## In3CrS6 (space group No. 146)
DFT (r2SCAN) results
elastic constant (C11): 144 GPa
elastic constant (C12): 71.2 GPa
elastic constant (C13): 56.9 GPa
elastic constant (C33): 126 GPa
elastic constant (C44): 30.1 GPa
elastic constant (C14): 1.6 GPa

## Y3Zn4In2 (space group C2/m)
DFT (r2SCAN) results
bulk modulus: 72 GPa

## BaSrAg2As2 (space group P-3m1)
r²SCAN + spin-orbit coupling results
remark: The undoped crystal's own electrons and holes change the coefficient by 10 μV/K or more up to 10¹⁸ per cm³ at 600 K and up to 10¹⁹ at 900 K, and the second set's often at heavier doping and lower temperature too. Those values hang on the gap, and on giving electrons and holes the same relaxation time. r2SCAN usually makes a gap too narrow. HSE06 gives these bands a gap of 0.52 eV
undoped Seebeck coefficient with scattering by density of states (300 K): -384 μV/K
undoped Seebeck coefficient with scattering by density of states (600 K): -86 μV/K

## ErTi2Ga4 (space group I4/mmm)
DFT (r2SCAN) results
Curie Weiss temperature without 4f moments: 263 K

## zinc-blende GaN (space group F-43m)
rev-vdW-DF2 results
lattice constant a: 4.532 Å
measured: a = 4.52 Å (cubic, 300 K)

## ScMnGe (space group No. 62), neutral vacant Mn site, Mn-rich
DFT (r2SCAN) results
formation energy: 1.28 eV

## Li3Mg5PbBi3 (space group No. 160)
r²SCAN+rVV10 results
nearest neighbours (Li–Bi): 2.90 Å
nearest neighbours (Li–Pb): 2.90 Å
nearest neighbours (Mg–Pb): 2.91 Å
nearest neighbours (Mg–Bi): 2.92 Å

## Zn2AuInO4 (space group R3m), (11-20) surface
DFT (r2SCAN) results
surface ionization energy: 4.89 eV

## scheelite-type HoVO4
DFT (r2SCAN) results
formation energy: -3.30 eV/atom

## C6H10Cl4CuN8 (space group No. 14)
r²SCAN+rVV10 results
formation energy: -0.10 eV/atom

## LiCoPtS4 (space group Imma)
r²SCAN + spin-orbit coupling results
valence spin splitting: 0.00 meV
valence spin splitting coefficient α: 0.00 eV Å
conduction spin splitting: 0.00 meV
conduction spin splitting coefficient α: 0.00 eV Å

## La2Sn2O7 (space group No. 227)
DFT (r2SCAN) results
highest mode slope: 5.9 cm-1/GPa
highest mode Gruneisen parameter: 1.49
least Gruneisen parameter of modes from 50 cm-1: 0.6
bulk modulus: 173 GPa
measured: bulk modulus 188.9 GPa (powder, ultrasonic resonance)

## Ba7SrPd3 (space group Cm)
r²SCAN+rVV10 results
nearest neighbours (Sr–Pd): 3.08 Å
nearest neighbours (Ba–Pd): 3.10 Å

## rutile MgF2 (space group P42/mnm)
rev-vdW-DF2 results
isotropic shear modulus: 51.1 GPa
isotropic Young's modulus: 130 GPa
isotropic Poisson's ratio: 0.274
elastic constant C11: 131 GPa
elastic constant C12: 86.7 GPa
elastic constant C13: 59.1 GPa
measured: shear modulus 53.9 GPa, Young's modulus 117 GPa (tetragonal, ceramic), Poisson's ratio 0.269, C11 140.8 GPa (single crystal, 300 K), C12 88 GPa (single crystal), C13 62 GPa (single crystal)

## CaCoGa2 (space group R-3m)
DFT (r2SCAN) results
unscreened plasma energy of free electrons: 3.58 eV
lowest plasmon: 13.32 eV
plasmonic quality −ε1/ε2 at 633 nm: 0.77
sunlight absorbed by an opaque piece: 40 %
daylight through a 10 nm film: 42 %
mean interband ε2 from 800 to 2500 nm: 40

## SrFe3O(PO4)3 (space group No. 11)
hybrid DFT (HSE06) results
electronic permittivity: 3.35
refractive index: 1.83
birefringence: 0.048
reflectance below the gap: 0.086
electronic polarisability: 25.9 Å³ per formula unit

## Ru (0001) on TaC (110)
r²SCAN+rVV10 results
work of separation: 5.15 J/m²
work of adhesion (at most twice the metal's surface energy): 5.15 J/m²
contact angle: 54 degrees
spacing: 2.04 Å

## Ba2TiSnS6 (space group No. 225)
DFT-LDA results
lowest optical phonon at the zone centre (negative if imaginary): -133.2 cm⁻¹

## Cs2UBr6Cl (space group No. 148)
hybrid DFT (HSE06) results
sizes of the largest moments within atomic spheres (U): 1.19 μB

## AgSi2BO6 (space group No. 15)
DFT (r2SCAN) results
volume: 11.7 Å³/atom

## PtAl (110) with a SrSn (010) overlayer
r²SCAN+rVV10 results
work of separation: 1.85 J/m²
shortest distance across: 2.71 Å
contact potential: -2.77 eV

## CaAgScF6 (space group No. 102)
DFT (r2SCAN) results
highest polar longitudinal frequency: 564 cm-1

## ScNiIr (space group Imma)
DFT (r2SCAN) results
shear modulus: 79.9 GPa
Young's modulus: 211 GPa
Poisson ratio: 0.32
density: 11 g/cm³
hydrostatic bulk modulus: 197 GPa
universal anisotropy index: 0.33

## La2GeI2 (space group No. 166), T/K = 300
r²SCAN+rVV10 results
lattice thermal conductivity (a): 4.6 W/(m K)
lattice thermal conductivity (b): 4.6 W/(m K)
lattice thermal conductivity (c): 0.81 W/(m K)